Calculated properties

Compound, Space group, Case, Method, Remark, Result
tetragonal YSc4Ru5, "P4/mmm, tetragonal", -, r²SCAN, -, mean Bader effective charge Q_B of Y 1.45 e; mean Bader effective charge Q_B of Sc 1.49 e; mean Bader effective charge Q_B of Ru -1.48 e
rhombohedral Cs2RbZrCl6, "R-3m, rhombohedral", -, r²SCAN+rVV10, -, hole effective mass in the ab plane 8.7 m0; hole effective mass along [001] 23 m0
InAl2Se3, C2/m, -, r²SCAN+D3(BJ), without LO-TO splitting, maximum zone-center phonon frequency (no LO-TO splitting) 446 cm⁻¹
tetragonal Ac4NiGa3O12, "I4/mmm, tetragonal", -, r²SCAN+U, -, energy above the convex hull 19 meV atom⁻¹; mass density 9.32 g/cm^3; energy of formation including the spin-orbit interaction -2.884 eV/atom
monoclinic Ca3Au4Sn2, "C2/m, monoclinic", -, r²SCAN, -, wavelength of the reflectance dip 570 nm; reflectance R(λ_dip) 52 %
orthorhombic SrZn2F7, "Cmmm, orthorhombic", -, r²SCAN, -, main component V_zz of the EFG tensor at Zn 0.68 ×10²¹ V/m²; η of the EFG at Zn 0.33; magnitude of the Zn quadrupole coupling constant 2.01 MHz; highest Zn NQR frequency 0.589 MHz
LiGeTaO5, P21/c, -, r²SCAN+SOC, -, spin-splitting energy ΔE (VB) 0.00 meV; valence-band spin-splitting coefficient α 0.00 eV Å; spin splitting of the conduction band 0.00 meV; CB spin-splitting coefficient α 0.00 eV Å
Ba2HfSe2S2, I4/mmm, Nb on Hf's site, r²SCAN+rVV10 with HSE06 band edges, further charges may be stable, ZPL energy for hole capture by the 0 charge state 0.85 eV; lattice relaxation energy for hole capture by the 0 charge state 0.27 eV; average vibrational quantum for hole capture by a center of charge 0 25 meV; lower limit of the Huang-Rhys parameter for hole capture at q = 0 11.1; classical barrier height E_b for nonradiative h⁺ capture at q = 0 0.31 eV; peak photon energy emitted if hole capture by the 0 charge state is radiative 0.58 eV
vysotskite (PdS), "P42/m, tetragonal", pH: 7, "a Pourbaix diagram (r²SCAN, with tabulated energies of ions and oxides)", -, aqueous decomposition free energy ΔG_pbx at 1.23 V and pH 7 3.25 eV/atom; atomic fraction lost to dissolution or gas evolution at pH 7 and 1.23 V (excluding O and H) 50 %; volume of oxygen-bearing solid decomposition products relative to the original volume at 1.23 V and pH 7 0.7
monoclinic Cu5In, "C2/m, monoclinic", -, r²SCAN, -, plasma energy ħω_p 8.56 eV; rms band velocity at the Fermi level 11.3 ×10⁵ m/s; ρλ 7.80 ×10⁻¹⁶ Ω m²; minimum plasma frequency 8.40 eV; ħω_p (max) 8.83 eV; resistivity scaling figure of merit ρλ for the best axis 7.29 ×10⁻¹⁶ Ω m²
Ta3Fe7NiPt, P3m1, -, r²SCAN, -, platinum 5d occupation number per atom 8.9; occupied Pt 5d band center relative to the Fermi level -4.02 eV
orthorhombic ZrTiN, "Pmmn, orthorhombic", -, r²SCAN, -, net spin moment 0.00 μB/atom
C4O2Te4, P21/c, -, rVV10, -, mean atomic volume 22.5 Å3/atom
chalcopyrite InAlAs2, -, "(110) face, As-terminated, with InAl beneath", r²SCAN+rVV10, -, surface formation energy 0.83 J/m²
hexagonal Y4Au9Al13, "P-6m2, hexagonal", -, r²SCAN, -, ε_2 at 3 eV excluding the intraband (Drude) term 16; ε_2 at 5 eV excluding the intraband (Drude) term 6.4
orthorhombic La2CrSbO7, "Imma, orthorhombic", -, r²SCAN+U, -, elastic constant C44 97.2 GPa; elastic constant C55 99.4 GPa; elastic constant C66 78.4 GPa